Simulation summary

Ba₂CrSbO₆ (space group Fm-3m), +0.75% (111) biaxial strain
functional: PBE0
volume: 13 Å³ per atom

SrCu₂Ge₂ (space group P4/nmm)
functional: DFT-r2SCAN
volume: 18 Å³ per atom

Hf₈B₁₆H (space group P3m1)
functional: DFT-r2SCAN
volume: 10 Å³ per atom

SrPdIrO₆ (space group P-31c)
functional: DFT-r2SCAN
volume: 14 Å³ per atom

K3NaSn3Se8 (space group P4/nbm)
functional: DFT-PBE
volume: 33 Å³ per atom

W2GaC (space group Cm)
functional: DFT-PBEsol
volume: 13 Å³ per atom

Ba₂TiTaO₆ (space group P4/mmm)
functional: SCAN+rVV10
volume: 13 Å³ per atom

BaNb₂O₆ (barium metaniobate) (space group Pbam)
functional: DFT-r2SCAN
volume: 14 Å³ per atom
expt.: BaNb2O6 (P21/c): volume 13.86 Å³/atom (diffraction)

B₆As₅Sb (space group Pm)
functional: PET-OMat-S (machine-learned potential)
volume: 15 Å³ per atom

In₅P₃S₃ (space group Pmm2)
functional: r2SCAN+rVV10
volume: 26 Å³ per atom

Na₂Li₂Zn₂Se₃S (space group Cm)
functional: DFT-HSE06
volume: 20 Å³ per atom

Ni2Co5Cu (space group Cmmm)
functional: DFT-r2SCAN
volume: 11 Å³ per atom

Li2O (space group Pnma), +1.5% uniaxial strain along [001]
functional: DFT-HSE06
volume: 8 Å³ per atom
expt.: unstrained Li2O (Fm-3m): volume 8.18 Å³/atom (diffraction)

GaAl₂N₃ (space group I-4m2), +1.6% strain applied along the [100] axis
functional: DFT-PBEsol
volume: 11 Å³ per atom

AlBr₃ (aluminum bromide) (space group P2₁/c)
functional: r2SCAN+D3
volume: 33 Å³ per atom
expt.: volume 33.86 Å³/atom (diffraction)

RhPtZnAl (space group P4mm)
functional: DFT-r2SCAN
volume: 14 Å³ per atom

CsLa₃F₁₀ (space group Fm-3m)
functional: DFT-r2SCAN
volume: 17 Å³ per atom

Ga₅N₂As₃ (space group R3m), at 6 GPa
functional: DFT-r2SCAN
volume: 17 Å³ per atom

Pd14AuIn (space group Amm2)
functional: DFT-r2SCAN
volume: 15 Å³ per atom

ordered AlP₀.₂₅Sb₀.₇₅ (space group Cm)
functional: DFT-r2SCAN
volume: 27 Å³ per atom

tetragonal dimanganese boride (space group I4/mcm)
functional: PET-OMat (a learned potential that was trained on PBE), at its own relaxed structure and not DFT's
volume: 9 Å³ per atom
expt.: volume 9.29 Å³/atom (diffraction)

InAlBAs3 (space group P3m1), P3m1 order with 33% unlike pairs
functional: DFT-PBEsol
volume: 21 Å³ per atom

AgAu (space group R-3m)
functional: DFT-r2SCAN
volume: 17 Å³ per atom

BaCuSi (space group P6₃/mmc)
functional: PET-OMat-S (machine-learned potential)
volume: 25 Å³ per atom

ordered Cd₀.₈Zn₀.₂S (space group R3m)
functional: DFT-r2SCAN
volume: 24 Å³ per atom

ordered In₀.₅Al₀.₅P (space group Pmm2)
functional: PET-MAD-S 1.6 (machine-learned potential)
volume: 23 Å³ per atom

LaBi₂Sb (space group C2/m)
functional: SOGGA11
volume: 30 Å³ per atom

Al2PAs (space group P-4m2), -1% biaxial strain in the (110) plane
functional: DFT-PBEsol
volume: 21 Å³ per atom

KRhSe₂ (space group R3m), -1.5% (0001) biaxial strain
functional: DFT-r2SCAN
volume: 23 Å³ per atom

MoCuNi2 (space group I4/mmm)
functional: HISS
volume: 12 Å³ per atom

wurtzite magnesium selenide (space group P6₃mc)
functional: r2SCAN+rVV10
volume: 26 Å³ per atom

La₄SbP₂S (space group P2/m)
functional: DFT-PBEsol
volume: 28 Å³ per atom